Al2InGa3As6 (P31m)
functional: GFN1-xTB (tight binding)
lowest optical-branch frequency at the BZ center (negative for an imaginary mode): 33.76 cm⁻¹

CsCl-type RuSi (Pm-3m)
functional: SCAN
remark: doubtful
near-Fermi-level density of states (DOS, window half-width ≈ 0.2 eV): 0.095 states/eV per atom

wurtzite GaN
functional: DFT-r2SCAN
calculated electronic band gap: 2.5 eV
experiment: band gap = 3.4 eV (wurtzite, at Γ)

YIr4Cd (F-43m, cubic)
functional: anisotropic Eliashberg theory in PBEsol
superconducting transition temperature from anisotropic Eliashberg theory: 14.1 K

Ca3Zn4Si2 (Cm), no spin
functional: DFT-r2SCAN
atomic volume: 20 Å^3/atom

Si12O23 (P1, triclinic)
functional: DFT-r2SCAN
calculated E_g^dir: 4.90 eV

Mo2H3 (P-3m1)
functional: PBEsol with the coupling to phonons
γ: 4.79 mJ/(mol K²)

BaTh2Se5 (Pmc2_1, orthorhombic)
functional: r²SCAN+rVV10
crystallographic density D_x: 7.20 g/cm³
E_coh: 5.67 eV per atom

Sm3AgSnS7 (P6_3, hexagonal)
functional: r²SCAN, of the electrons alone, at long wavelengths
refractive index: 2.670
birefringence Δn: 0.006

Ba2N (R-3m)
functional: DFT-r2SCAN
near-Fermi-level density of states (DOS, window half-width ≈ 0.2 eV): 0.515 states/eV per atom
average v_F: 3.151 10⁵ m/s
direction-averaged ω_p: 2.128 eV
Drude ħω_p (ab-plane component): 2.576 eV
c-axis Drude plasma frequency: 0.561 eV
ρ_0λ averaged over transport directions: 37.56 10⁻¹⁶ Ω m²

CuAl3 (I4/mmm, tetragonal)
functional: DFT-r2SCAN
basal-plane resistivity due to electron-phonon scattering at 300 K: 4.224 uOhm cm
c-axis ρ_e-ph at 300 K: 4.872 uOhm cm
λ_ep: 0.416
conduction-electron mean free path at 300 K: 14.54 nm

CsBF4 (I4_1/amd, tetragonal)
functional: r²SCAN+rVV10
crystallographic density D_x: 3.71 g/cm³
decomposition energy ΔE_d (compound minus competing phases): -231 meV/atom
E_coh: 5.07 eV per atom
experiment: CsBF4 (barite type, Pnma): density = 3.305 g/cm³

BaNiTeO6 (P312), element: Li
functional: r²SCAN+U
mean binding energy of lithium in the interstices: 3.68 eV per atom
average Li intercalation voltage: 3.68 V
volume expansion upon Li insertion: 6.8 %
energy above competing phases after full Li insertion: 13 meV/atom
mean potential for lithium intercalation: 3.68 V

Cu2SiS3 (Imm2, orthorhombic)
functional: DFT-HSE06
calculated E_g^dir: 1.18 eV
experiment: Cu2SiS3 (Cc): band gap = 2.56 eV (powder)

TiMnPdAl (F-43m, cubic)
functional: DFT-r2SCAN
calculated electronic band gap: 0.0 eV

Pd5Au2Bi (I4/mmm, tetragonal)
functional: r²SCAN+rVV10
formation energy from the elements: -0.1 eV per atom

w-BN (P63mc), +0.8% biaxial strain in the (11-20) plane
functional: DFT-PBEsol
B_0: 365 GPa
experiment: unstrained BN (wurtzite, P63mc): bulk modulus = 400 GPa (300 K)

infinite-layer SrCuO2 (P4/mmm, tetragonal)
functional: DFT-r2SCAN
crystallographic density D_x: 5.78 g/cm³
decomposition energy ΔE_d (compound minus competing phases): 9 meV/atom
E_coh: 4.77 eV per atom
experiment: SrCuO2 (Cmcm): density = 5.32 g/cm³ (single crystal, X-ray density)

CaW2O6 (Pmn2_1, orthorhombic)
functional: DFT-r2SCAN
smallest principal plasma frequency ħω_p: 5.22 eV
fraction of incident solar radiation absorbed by a flat surface: 28 %
plasmonic FOM (−Re ε/Im ε) at 633 nm: 5.44
R at 633 nm: 85 %
light transmittance τ_v of a layer of thickness 10 nm under daylight illumination: 94 %
reflectance difference between polarizations at 633 nm: 3 points

CdF2·2H2O (C2/m, monoclinic)
functional: r²SCAN+D4
magnetic moment per atom: 0.0 μB per atom

Mg2In2Te2Se3 (C2)
functional: HSE06+D3
magnetic moment per atom: 0.0 μB per atom

Ba2GeBr (Pnma, orthorhombic)
functional: r²SCAN+rVV10
atomic volume: 35 Å^3/atom

AlBP2 (R3m, rhombohedral), uniaxial strain ε = -2% along [11-20]
functional: PET-OMat-S (machine-learned potential)
elastic strain energy: 3.422 meV/atom
uniaxial stress σ (positive in tension): -3.365 GPa

MnBe (P6_3mc, hexagonal)
functional: DFT-r2SCAN
crystallographic density D_x: 5.01 g/cm³
E_coh: 3.57 eV per atom
N(E_F): 0.124 per eV per atom